{"formula": "MgZnTe2", "sg": "Pmc21", "case": "(100) in-plane biaxial strain of -2.4%", "xc": "PBEsol", "theoretical energy gap [eV]": 1.5}
{"formula": "HfZrO4", "sg": "Pc", "xc": "HSE06", "theoretical energy gap [eV]": 5.7}
{"formula": "CuSeO3·2H2O", "sg": "P212121", "xc": "HSE06", "theoretical energy gap [eV]": 4.1}
{"formula": "AgIn3P2Te2", "sg": "P-4m2", "xc": "HSE06+D3", "theoretical energy gap [eV]": 0.9}
{"formula": "Cu4ZnCdSn2S8", "sg": "C2", "case": "+2% biaxial strain in the (001) plane", "xc": "SCAN+rVV10", "theoretical energy gap [eV]": 0.3}
{"formula": "Gd16Bi15AlO48", "sg": "R3", "xc": "HSE06", "theoretical energy gap [eV]": 3.8}
{"formula": "Sr2SeS", "sg": "R-3m", "xc": "HSE06", "theoretical energy gap [eV]": 3.2}
{"formula": "CaAuGe", "sg": "P63/mmc", "xc": "GAM", "remark": "doubtful: it relaxed to a cell whose proportions differ from the given one's by over 8%", "theoretical energy gap [eV]": 0.0}
{"formula": "ZrTiMoPd", "sg": "P4mm", "xc": "mBEEF", "theoretical energy gap [eV]": 0.0}
{"formula": "Ge6SiC", "sg": "R3m", "case": "+1% uniaxial strain along [0001]", "xc": "HSE06", "theoretical energy gap [eV]": 0.0}
{"formula": "half-Heusler TiRhSb", "sg": "F-43m", "xc": "LDA", "theoretical energy gap [eV]": 0.8}
{"formula": "VWSe2S2", "sg": "P-6m2", "xc": "HSE06", "theoretical energy gap [eV]": 0.7}
{"formula": "NbMoSe3Te", "sg": "P3m1", "xc": "HSE06+D3(BJ)", "theoretical energy gap [eV]": 0.0}
{"formula": "Au2CuAlTe4", "sg": "P1", "xc": "r2SCAN", "theoretical energy gap [eV]": 0.0}
{"formula": "Hf4TiSn3O16", "sg": "Immm", "xc": "HSE06", "theoretical energy gap [eV]": 3.8}
{"formula": "cubic FeF3", "sg": "Pm-3m", "case": "magnetic configuration: parallel", "xc": "r2SCAN", "theoretical energy gap [eV]": 1.2}
{"formula": "InI", "sg": "Cmcm", "xc": "HSE06+D3", "theoretical energy gap [eV]": 1.3}
{"formula": "VCoNiZn", "sg": "P4mm", "xc": "r2SCAN", "theoretical energy gap [eV]": 0.0}
{"formula": "La8(CN2)3N6", "sg": "P-31m", "xc": "HSE06", "theoretical energy gap [eV]": 3.0}
{"formula": "Tl2FeCrF6", "sg": "I4/mmm", "xc": "HSE06", "theoretical energy gap [eV]": 2.7}
{"formula": "Mg2SeS", "sg": "R-3m", "xc": "GW (G0W0@r2SCAN)", "theoretical energy gap [eV]": 3.9}
{"formula": "Sr3VMnO7", "sg": "I4/mmm", "case": "substitutionally disordered alloy", "xc": "HSE06", "theoretical energy gap [eV]": 2.0}
{"formula": "Mg2MoNi9", "sg": "R3m", "xc": "r2SCAN", "theoretical energy gap [eV]": 0.0}
{"formula": "Cs4B6Sb11", "sg": "F23", "xc": "HSE06", "theoretical energy gap [eV]": 1.1}
{"formula": "TlGd2CuS4", "sg": "Cmcm", "xc": "HSE06", "theoretical energy gap [eV]": 1.7}
{"formula": "Y4Ir4Ga", "sg": "C2/m", "xc": "r2SCAN", "theoretical energy gap [eV]": 0.0}
{"formula": "A15 V3Ge", "sg": "Pm-3n", "xc": "HSE06", "theoretical energy gap [eV]": 0.0, "measured": "band gap = 0 eV (a metal, no gap)"}
{"formula": "TaGe2", "sg": "I4/mmm", "case": "on the lattice of MoGe2", "xc": "HISS", "theoretical energy gap [eV]": 0.0, "measured": "unstrained TaGe2 (C40, P6222): band gap = 0 eV (a metal, no gap)"}
{"formula": "Rb3Ag2F6", "sg": "C2/c", "xc": "HSE06", "theoretical energy gap [eV]": 2.5}
{"formula": "antiferroelectric PbZrO3", "case": "(001) in-plane biaxial strain of +1%", "xc": "DD-PBE0", "theoretical energy gap [eV]": 4.1}
{"formula": "cubic Hf3N4", "sg": "I-43d", "xc": "QSGW", "theoretical energy gap [eV]": 2.1, "measured": "band gap = 1.8 eV (cubic Th3P4 type, nearly direct; spectroscopy combined with theory, soft X-ray spectroscopy)"}
{"formula": "BaInBrCl2", "sg": "P21/m", "xc": "r2SCAN+rVV10", "theoretical energy gap [eV]": 3.5}